Computed values

YPtSiGe (Amm2, #38) was studied in r2SCAN, where its formation energy from the elements equals -0.95 eV/atom.
In2AlP2As (P-3m1, #164) was studied in optB86b-vdW, where its formation energy from the elements equals -0.13 eV/atom.
scheelite-type SrWO4 was studied in RPA@r²SCAN (remark: doubtful: it includes the strain energy of another functional's geometry), where its formation energy from the elements equals -2.81 eV/atom. When it is measured, the formation enthalpy is -1639 kJ/mol (298 K, Barin's thermochemical tables).
MnCo3Al4 (P4/mmm, #123) was studied in LDA, where its formation energy from the elements equals -0.55 eV/atom.
Na4BiSb3Te8 (R-3m, #166) was studied in r²SCAN+rVV10, where its formation energy from the elements equals -0.56 eV/atom.
Within WC, YCoMn (Pmma, #51) (remark: doubtful: it includes the strain energy of another functional's geometry) is found to have a formation energy from the elements of 0.03 eV/atom.
Li2LaYCu4P4 (P-3m1, #164) (superlattice period 1 + 1) was studied in AM05, where its formation energy from the elements equals -0.84 eV/atom.
CuSe3I (R-3m, #166) was studied in r²SCAN+rVV10, where its formation energy from the elements equals -0.11 eV/atom.
La3FeO6 (Cmc2_1, #36) was studied in r2SCAN, where its formation energy from the elements equals -3.30 eV/atom.
Within r2SCAN, C15 ZrCr2 is found to have a formation energy from the elements of 0.12 eV/atom.
Within r2SCAN, La3AuSnS7 (P63) is found to have a formation energy from the elements of -1.75 eV/atom.
A randomly substituted solid solution of HfxZr1−xS3 (x = 0.233) (P2_1/m, #11) was studied in r²SCAN+rVV10, where its formation energy from the elements equals -1.43 eV/atom.
Within HSE06, AuCoO2 (P6_3/mmc, #194) is found to have a formation energy from the elements of -0.87 eV/atom.
ordered Ta0.5Nb0.5C (P4/mmm, #123) was studied in r2SCAN, where its formation energy from the elements equals -0.66 eV/atom.
Y3Sc2GaN6 (C2/m, #12) was studied in OFR2 (remark: doubtful: it includes the strain energy of another functional's geometry), where its formation energy from the elements equals -1.64 eV/atom.
V2CuCS2 (P3m1) was studied in HSE06, where its formation energy from the elements equals -0.70 eV/atom.
Within r2SCAN, Ta3NbO6F6 (Pm, #6) is found to have a formation energy from the elements of -3.21 eV/atom.
NH4NiWSe4 (P1, #1) was studied in r²SCAN+rVV10, where its formation energy from the elements equals -0.37 eV/atom.
Within LDA, SrTa2O6 (P4/mmm) is found to have a formation energy from the elements of -3.34 eV/atom.
Within r2SCAN, perovskite LaYO3 is found to have a formation energy from the elements of -3.76 eV/atom.
Within LDA, CsVCl3 (P63/mmc) (remark: doubtful: it includes the strain energy of another functional's geometry) is found to have a formation energy from the elements of -1.72 eV/atom.
Within optB88-vdW, WOF4 (P-1, #2) is found to have a formation energy from the elements of -2.74 eV/atom. As measured, WOF4 (C2/m) has a formation enthalpy of -1407 kJ/mol (298 K).
Within r2SCAN, Ag2PdF6 (P42/mnm) is found to have a formation energy from the elements of -1.44 eV/atom.
PtAg4Au3 (C2/m, #12) was studied in r2SCAN, where its formation energy from the elements equals -0.05 eV/atom.
CuCl2 (P2_1/c, #14) was studied in r²SCAN+U, where its formation energy from the elements equals -0.66 eV/atom. Experiment gives CuCl2 (crII) a formation enthalpy of -218 kJ/mol (298.15 K).
Ti2SiN (R-3m) was studied in LDA (remark: doubtful: it includes the strain energy of another functional's geometry), where its formation energy from the elements equals -1.39 eV/atom.
Within r2SCAN, InAl4BSb6 (P3m1) is found to have a formation energy from the elements of -0.05 eV/atom.
MgPdZn (Cmcm, #63) was studied in r2SCAN, where its formation energy from the elements equals -0.53 eV/atom.
Sc2Fe5GaB2 (P4/mbm, #127) was studied in r2SCAN, where its formation energy from the elements equals -0.23 eV/atom.
LiHfIrSn (F-43m, #216) was studied in HSE06, where its formation energy from the elements equals -0.92 eV/atom.
Within r2SCAN, NaLi2Zr3Rh3Sn3 (Imm2) is found to have a formation energy from the elements of -0.72 eV/atom.
Co3Pt12Cu (P4/mmm, #123) was studied in r2SCAN, where its formation energy from the elements equals -0.14 eV/atom.